Calculated properties

compound	symmetry	system	theory	remark	result	experiment
monoclinic RhPt3B2	C2/m	-	DFT-r2SCAN	-	ρ × λ (worst axis) 13.6 ×10⁻¹⁶ Ω m²	-
monoclinic Rb2K2ZnCdPbSn	Cm	1 + 1 superlattice	PET-MAD-S 1.6 (machine-learned potential)	-	bulk modulus K 13 GPa	-
tetragonal NiCu4	I4/m	+2.4% biaxial strain in the (001) plane, other dimensions held	DFT-HSE06	-	lowest Γ-point phonon frequency excluding acoustic modes (imaginary reported as negative) 138.8 cm-1	-
orthorhombic Ca3Bi2O7	Cmc2_1	(010) slab	r2SCAN+rVV10	-	γ_surf 0.83 J/m^2	-
tetragonal MnGaMoO6	P4_2nm	-	DFT-HSE06	-	optical dielectric constant 7.48; index of refraction 2.74; optical anisotropy Δn 0.293; below-bandgap Fresnel reflectance 0.216; electronic polarisability 14.9 Å³ per formula unit	-
triclinic Sr3IrO6	P1	-	DFT-r2SCAN	-	atomic volume 14.2 Å³/atom	-
rhombohedral HfSnS2	R-3m	-	DFT (LDA)	-	ΔE_f -1.24 eV atom⁻¹	-
orthorhombic Y3Mn2Ge7	Cmmm	-	DFT-r2SCAN	-	atomic volume 19.3 Å³/atom	-
monoclinic GeO2	C2	-	DFT-r2SCAN	-	maximum longitudinal piezoelectric modulus e 0.15 C/m²; max. longitudinal piezo coefficient d 3.4 pC/N; max. shear d coefficient 11.6 pC/N; magnitude of the piezoelectric charge constant under hydrostatic pressure 0.3 pC/N; maximum longitudinal g coefficient 75.0 mV m/N; maximum k_t² 0.9 %	-
tetragonal WGe2	I4/mmm	-1.2% biaxial strain in the (110) plane	DFT-HSE06	-	atomic volume 14.6 Å³/atom	-
RbNdS2	R-3m	-	r2SCAN+rVV10	-	mean Bader atomic volume of rubidium 27.8 Å^3; mean Bader atomic volume of neodymium 19.4 Å^3; mean Bader atomic volume of sulfur 34.5 Å^3	-
orthorhombic K2CdPb	Cmcm	-	DFT-r2SCAN	-	mean onsite force constant of the potassium atoms 18 N/m; mean onsite force constant of the cadmium atoms 50 N/m; mean onsite force constant of the lead atoms 59 N/m	-
orthorhombic CaNi5Ga7	Imm2	-	DFT-r2SCAN	-	orbital-resolved DOS at E_F for Ca 3d (eV⁻¹ per Ca atom) 0.35; orbital-resolved DOS at E_F for Ni 3d (eV⁻¹ per Ni atom) 0.66; orbital-resolved DOS at E_F for Ga 4s (eV⁻¹ per Ga atom) 0.046; orbital-resolved DOS at E_F for Ga 4p (eV⁻¹ per Ga atom) 0.31	-
orthorhombic RbCu2VS4	Ama2	vanadium-on-Cu antisite defect, site 4b at 0.25 0.4 0.25, in the growth that favours it most	r2SCAN with HSE06 band edges	further charges may be stable	formation energy E_f of the defect with charge +2 for a Fermi level at the top of the valence band 0.04 eV; formation energy E_f of the defect with charge +1 for a Fermi level at the top of the valence band 0.04 eV; formation energy E_f of the defect with charge 0 for a Fermi level at the top of the valence band 0.93 eV; formation energy E_f of the defect with charge -1 for a Fermi level at the top of the valence band 2.71 eV; formation energy E_f of the defect with charge -2 for a Fermi level at the top of the valence band 5.74 eV	-
CuBiSeTe	-	point defect Se_Te[0] in a sheet, 32-atom cell, from the pure elements	DFT-r2SCAN	-	E_form -0.28 eV	-
Pnma BaSi2O5(100) on P42/n Ag4SiO4(101)	-	-	r2SCAN+rVV10	-	separation work 1.04 J/m^2; shortest interatomic distance across the interface 2.20 Å; interface dipole -2.40 eV	-
tetragonal RbMnAs	P4/nmm	at 300 K	r2SCAN+rVV10	-	phonon thermal conductivity in the a direction inside one 100 nm grain 4.0 W/(m K); lattice thermal conductivity along the b axis within a single 100 nm grain 4.0 W/(m K); single-grain lattice thermal conductivity κ_l (c axis, 100 nm grain) 1.0 W/(m K)	-
orthorhombic ZnPtRh2O6	Cmmm	-	DFT-r2SCAN	-	unscreened intraband plasma energy 2.14 eV; minimum unscreened plasma energy over polarizations 1.27 eV; α_s (opaque sample) 68 %; daylight transmission at 10 nm thickness 59 %; width of the photon-energy range with hyperbolic dispersion 0.00 eV; average interband ε₂ between 800 and 2500 nm 11	-
tetragonal CsNaHgSe	P4/nmm	-	r2SCAN+rVV10	-	D(E_F) with spin-orbit interaction 0.08 per eV per atom	-
TiCr2Ir3	Pmma	-	DFT-r2SCAN	-	mass per unit volume 14.33 g/cc; decomposition energy ΔE_d (compound minus competing phases) 26 meV atom⁻¹; E_coh per atom 6.00 eV atom⁻¹; density of states at the Fermi energy 0.77 per eV per atom	-
monoclinic Ca3SiN3H	C2/c	-	DFT-r2SCAN	-	average net Bader charge per Ca atom 1.47 e; average net Bader charge per Si atom 3.13 e; average net Bader charge per N atom -2.25 e; average net Bader charge per H atom -0.79 e	-
triclinic SiGe3N4O2	P1	-	r2SCAN+D3(BJ)	-	CBM effective mass 0.37 m_0	-
NaUO3	R3c	-	DFT-HSE06	-	maximum absolute site-projected moment within U spheres 0.90 Bohr magnetons	NaUO3 (Pnma): ordered moment = 0.2 μB (for U, roughly, at a low temperature, by neutron diffraction, on a powder)
rhombohedral Sr7CaPd2O12	R32	-	DFT-r2SCAN	signs depend on the cell's orientation	SHG coefficient d11 0.57 pm/V	-
Nd2Tl	P63/mmc	-	DFT-r2SCAN	-	atomic volume 31.0 Å³/atom	volume = 29.98 Å³/atom (diffraction)
TbDyS2Cl2	Pmm2	-	r2SCAN+rVV10	-	hole effective mass along [010] 0.20 m_0; effective hole mass parallel to a 1.3 m_0	-
tetragonal MoO2 (100) on β-SiB3 (010)	-	-	r2SCAN+rVV10	this method failed a lab check: work of separation	separation work 2.39 J/m^2	-
hexagonal Zr6AlAs2	P-62m	-	HISS	-	calculated band-gap energy 0.00 eV	-
cubic MgTiRhGa	F-43m	-	DFT-r2SCAN	-	mean onsite force constant of the magnesium atoms 129 N/m; mean onsite force constant of the titanium atoms 175 N/m; mean onsite force constant of the rhodium atoms 131 N/m; mean onsite force constant of the gallium atoms 126 N/m	-
orthorhombic Ca2Cu3Ga4	Fmmm	-	DFT-r2SCAN	-	imaginary dielectric function ε_2 (interband only) at 0.5 eV 61; imaginary dielectric function ε_2 (interband only) at 0.75 eV 55; imaginary dielectric function ε_2 (interband only) at 1 eV 52; imaginary dielectric function ε_2 (interband only) at 1.25 eV 48; imaginary dielectric function ε_2 (interband only) at 1.5 eV 30; imaginary dielectric function ε_2 (interband only) at 2 eV 16	-
orthorhombic Ag5Sn3	Cmcm	-	DFT-r2SCAN	-	width of the photon-energy range with hyperbolic dispersion 0.00 eV; average interband ε₂ between 800 and 2500 nm 67	-
NbMoAs2	Imm2	1 + 1 superlattice	LAK	-	DOS within ~0.4 eV of E_F 0.421 states/eV per atom	-